orthorhombic Bi2OS2 (Cmc21, No. 36); r2SCAN shifted to the HSE06 gap; real part of the refractive index for E ∥ a at 589 nm: 3.78; RI at 589 nm (along b): 3.66; n (E ∥ c, λ = 589 nm): 3.34
tetragonal CaScS2F (P4/nmm, No. 129), evaluated at temperature T = 600 K; DFT-r2SCAN; force from third-order IFCs as % of that from second-order IFCs at classical thermal displacements: 27; percentage of the inverse lifetime of heat-carrying phonons due to four-phonon collisions: 17; percentage of lattice thermal conductivity from wave-like tunnelling: 11
tetragonal Y2MgCu4Ga3 (P-4m2, No. 115); DFT-r2SCAN; mean atoms-in-molecules (AIM) basin volume for Y: 16.4 Å³; mean atoms-in-molecules (AIM) basin volume for Mg: 6.4 Å³; mean atoms-in-molecules (AIM) basin volume for Cu: 19.1 Å³; mean atoms-in-molecules (AIM) basin volume for Ga: 19.5 Å³
triclinic C9H5N3S (P-1, No. 2); r2SCAN+rVV10; main component Vzz of the EFG tensor at S: 16.3 ×10²¹ V/m²; (Vxx − Vyy)/Vzz at the S site: 0.61; absolute value of eQV_zz/h at the sulfur nucleus: 27.3 MHz; highest NQR transition frequency for S: 14.5 MHz
rhombohedral La2FeZnO6 (R-3, No. 148), under an applied pressure of 10 GPa; DFT-PBEsol; lowest optical phonon frequency at Γ (imaginary shown as negative): 69.08 cm-1
Sr3La4O9 (Cc), (201) surface, ending in La over 2 O and LaO, from the bulk band edges; DFT-HSE06; surface IP: 4.50 eV
4Hc-tantalum(IV) selenide (P63mc, No. 186); r2SCAN+rVV10; average volume per atom: 22.3 Å3/atom [measured: volume = 21.75 Å³/atom (diffraction)]
triclinic C14H8N2O6U (P-1, No. 2); r2SCAN+rVV10; stiffness coefficient c11: 35.7 GPa; stiffness coefficient c12: 21.7 GPa; stiffness coefficient c13: 37.4 GPa; stiffness coefficient c22: 31.0 GPa; stiffness coefficient c23: 39.5 GPa; stiffness coefficient c33: 82.5 GPa
monoclinic Mg8Pd2Ga (Cm, No. 8); DFT-r2SCAN; main component Vzz of the EFG tensor at Ga: 2.60 ×10²¹ V/m²; (Vxx − Vyy)/Vzz at the Ga site: 0.57; absolute value of eQV_zz/h at the gallium nucleus: 10.7 MHz; highest NQR transition frequency for Ga: 5.65 MHz
Cr2GaC MAX phase (P63/mmc), Cu substituting for Cr, 1 in 16; DFT-r2SCAN (remark: doubtful); substitution energy E_sub: -0.86 eV
stibnite antimony(III) sulfide, structure relaxed with r2SCAN+rVV10; r2SCAN+rVV10 with independent particles and G0W0's gap, where absorption reaches 1 per μm (remark: by direct transitions alone, 0.14 eV above the indirect gap); computed Eg^opt: 2.06 eV [measured: band gap = 1.7 eV (antimonite)]
P63mc PbI2(0001) [4H polytype] on Pa-3 FeS2(100); r2SCAN+rVV10; W_sep: 0.289 J/m2; shortest nearest-neighbour distance across the interface: 3.49 angstrom; interface dipole barrier: -0.290 eV
SrPdPt2O6 (Cmmm), +4.5% biaxial strain in the (100) plane; SevenNet-0 (machine-learned potential); lowest optical phonon frequency at Γ (imaginary shown as negative): 78.14 cm-1
tetragonal CuHg2AlS4 (I-4, No. 82), N replacing S; r2SCAN with HSE06 band edges; number of unpaired electrons per defect of charge +2: 1; number of unpaired electrons per defect of charge +1: 0.00; number of unpaired electrons per defect of charge -1: 0.00
monoclinic La8Cu7O19 (C2/c, No. 15); DFT-r2SCAN; distance to the convex hull: 31 meV per atom; cohesive energy: 5.79 eV/atom; density ρ: 6.97 g/cm³
orthorhombic HgBeSe2 (Pna21, No. 33); DFT-r2SCAN; averaged Hg self-IFC: 70 N/m; averaged Be self-IFC: 106 N/m; averaged Se self-IFC: 134 N/m